Simulation summary

Q: What does r2SCAN+U give for Sr2MnWO6 [C2/m]?
A: The largest magnetic moment from the spin density integrated over an atomic sphere is 4.20 Bohr magnetons.
Experiment gives Sr2MnWO6 (P21/c) an ordered moment of 4.54 μB (for Mn, 2.4 K, neutron powder diffraction).

Task: estimate the r2SCAN+rVV10 result for Rb2Mn2C12O12·2H2O [P21/c].
Answer: largest magnetic moment from the spin density integrated over an atomic sphere 4.13 Bohr magnetons and total energy of the lowest non-AM ordering minus that of the lowest AM ordering -2.1 meV per magnetic atom

Q: What does r2SCAN meta-GGA give for CoMgNiZr [F-43m, No. 216]?
A: The largest magnetic moment from the spin density integrated over an atomic sphere is 1.46 Bohr magnetons.

Task: estimate the r2SCAN+U result for Na2O9SrV3 [P21/c, No. 14].
Answer: largest magnetic moment from the spin density integrated over an atomic sphere 0.68 Bohr magnetons and total energy of the lowest non-AM ordering minus that of the lowest AM ordering -4.2 meV per magnetic atom

Task: estimate the r2SCAN meta-GGA result for Ag3ReCl2F6 [C2/m].
Answer: largest magnetic moment from the spin density integrated over an atomic sphere 0.95 Bohr magnetons

Task: estimate the r2SCAN+U result for CuF6HgNa2 [P21/c, No. 14].
Answer: largest magnetic moment from the spin density integrated over an atomic sphere 0.79 Bohr magnetons and total energy of the lowest non-AM ordering minus that of the lowest AM ordering -0.6 meV per magnetic atom

Q: What does r2SCAN meta-GGA give for Ni2Ti3V [Pmma, No. 51]?
A: The largest magnetic moment from the spin density integrated over an atomic sphere is 1.52 Bohr magnetons.

Q: What does r2SCAN meta-GGA give for CGe2Mn2Y2 [C2/m, No. 12]?
A: The largest magnetic moment from the spin density integrated over an atomic sphere is 2.70 Bohr magnetons.

Task: estimate the r2SCAN meta-GGA result for TiPd5Al4 [P4/mmm].
Answer: largest magnetic moment from the spin density integrated over an atomic sphere 0.76 Bohr magnetons

Q: What does r2SCAN+U give for CaCl2Cu2O4Sr2 [I4/mmm, No. 139]?
A: The largest magnetic moment from the spin density integrated over an atomic sphere is 0.56 Bohr magnetons.

Q: What does r2SCAN+U give for B4O7V [Cmcm, No. 63]?
A: The largest magnetic moment from the spin density integrated over an atomic sphere is 2.26 Bohr magnetons.

Q: What does r2SCAN meta-GGA give for MnO6Pd2 [Pnnm, No. 58]?
A: The largest magnetic moment from the spin density integrated over an atomic sphere is 2.42 Bohr magnetons and the total energy of the lowest non-AM ordering minus that of the lowest AM ordering is -9.4 meV per magnetic atom.

Q: What does r2SCAN meta-GGA give for GaPd9V2 [P4/mmm, No. 123]?
A: The largest magnetic moment from the spin density integrated over an atomic sphere is 1.65 Bohr magnetons.

Task: estimate the r2SCAN+U+rVV10 result for Br2Cl2CuFe [P1, No. 1].
Answer: largest magnetic moment from the spin density integrated over an atomic sphere 3.79 Bohr magnetons

Q: What does r2SCAN meta-GGA give for EuCd [Pm-3m]?
A: The largest magnetic moment from the spin density integrated over an atomic sphere is 6.97 Bohr magnetons.

Task: estimate the r2SCAN+U result for KBa2NpO5 [Immm].
Answer: largest magnetic moment from the spin density integrated over an atomic sphere 1.84 Bohr magnetons

Task: estimate the r2SCAN meta-GGA result for ordered FeGa0.25Al0.75 [Pmmm, No. 47].
Answer: largest magnetic moment from the spin density integrated over an atomic sphere 2.51 Bohr magnetons

Q: What does r2SCAN+rVV10 give for Br6OsTl [C2/c, No. 15]?
A: The largest magnetic moment from the spin density integrated over an atomic sphere is 1.58 Bohr magnetons and the total energy of the lowest non-AM ordering minus that of the lowest AM ordering is -18 meV per magnetic atom.

Task: estimate the r2SCAN meta-GGA result for CoFe2Ga2RhTi2 [P-4m2, No. 115].
Answer: largest magnetic moment from the spin density integrated over an atomic sphere 0.76 Bohr magnetons

Task: estimate the r2SCAN meta-GGA result for Ag2F6Ir [P42/mnm, No. 136].
Answer: largest magnetic moment from the spin density integrated over an atomic sphere 0.48 Bohr magnetons and total energy of the lowest non-AM ordering minus that of the lowest AM ordering -0.8 meV per magnetic atom

Task: estimate the r2SCAN meta-GGA result for AgBiPdF6 [P42nm].
Answer: largest magnetic moment from the spin density integrated over an atomic sphere 1.41 Bohr magnetons and total energy of the lowest non-AM ordering minus that of the lowest AM ordering -5.4 meV per magnetic atom

Q: What does r2SCAN meta-GGA give for As2CoNi3 [Ibam, No. 72]?
A: The largest magnetic moment from the spin density integrated over an atomic sphere is 0.25 Bohr magnetons.

Q: What does r2SCAN+U give for Ba3CaFe2O9 [P63/mmc]?
A: The largest magnetic moment from the spin density integrated over an atomic sphere is 2.55 Bohr magnetons and the total energy of the lowest non-AM ordering minus that of the lowest AM ordering is -8.7 meV per magnetic atom.

Task: estimate the r2SCAN meta-GGA result for CoNiV [Cmcm, No. 63].
Answer: largest magnetic moment from the spin density integrated over an atomic sphere 1.45 Bohr magnetons